Computed values

* Au8Ga (No. 139): DFT (r2SCAN) real relative permittivity (n² − k²) at 633 nm -13, imaginary part of the relative permittivity at 633 nm 5.6
* Mg2PdO4 (Imma): PBE0 calculated widest band gap in the vicinity of the Fermi level 3.218 eV, calculated HOMO-LUMO energy gap ΔE_HL 3.218 eV
* Mg4HgO5 (No. 194): r2SCAN+rVV10 volume 11 Å³/atom
* BaAg3Ga (No. 74): DFT (r2SCAN) wavelength at the reflectance minimum 700 nm, reflectance R(λ_dip) 57 %
* CaMg14CoO16 (No. 123): hybrid DFT (HSE06) calculated band gap 4.5 eV
* melt-quenched amorphous ZrO2-MgO (molar ratio 56:44): r2SCAN+rVV10 (remark: a learned potential made the glass) mass density ρ_m 4.551 g/cc, elastic modulus (E) 129.518 GPa, avg. CN of cations 5.626, bond length averaged over all bonds 2.085 Å, energy of formation from the elements -3.388 eV per atom
* FeCo2Ga (No. 225): DFT (r2SCAN) cell length a 5.669 Å, mass per unit volume 8.877 g/cc, ⟨d_NN⟩ 2.455 Å, Ga–neighbour distance averaged over the 8 closest atoms 2.455 Å; vs expt.: a = 5.737 Å (298 K)
* BaO3 (No. 41): G₀W₀@r2SCAN calculated difference between the direct and fundamental G0W0 band gaps without excitonic effects 0.00 eV
* ZrTi2B6 (R-3m): RPA@r2SCAN formation energy -1.0 eV per atom
* MnCu2Ag2ZnAl2 (P4/mmm), 2 + 2 superlattice: DFT-PBEsol net magnetic moment μ 0.4 μB/atom
* Cu5Li4 (No. 139): PET-OMat-S (machine-learned potential) (remark: without LO-TO splitting) highest Γ-point phonon frequency 454 1/cm
* Fe2Co4Zn2C (No. 139): DFT (r2SCAN) DOS(E_F) 0.26 per eV per atom
* ZnSnVF6 (P-31c): r2SCAN+U magnetic moment on the vanadium atom 2.28 Bohr magnetons
* Ca3Al2Si3O12 (No. 230), Li_Ca center: r2SCAN with HSE06 band edges (remark: further charges may be stable) no-phonon line energy for electron trapping by the defect in charge state 0 5.31 eV, lattice reorganization energy λ (e⁻ capture, initial q = 0) 1.41 eV, ⟨ħω⟩ (e⁻ capture, initial q = 0) 76 meV, lower bound on the electron–phonon coupling strength (Huang–Rhys S) for electron capture at defect charge 0 18.5, classical barrier for electron capture by multiphonon emission at a center of charge 0 2.69 eV, photoluminescence peak energy for radiative recombination of a conduction-band electron with the defect in charge state 0 3.90 eV
* Zr4Ni (P-1): DFT (r2SCAN) G-modulus 27.6 GPa, elastic modulus (E) 75.9 GPa, Poisson's coefficient ν 0.38, mass per unit volume 6.85 g/cc, modulus of hydrostatic compression 99.6 GPa, A^U 0.72
* Ba2MnSe3 (No. 62): r2SCAN+rVV10 volume 30 Å³/atom; vs expt.: volume = 30.18 Å³/atom (diffraction)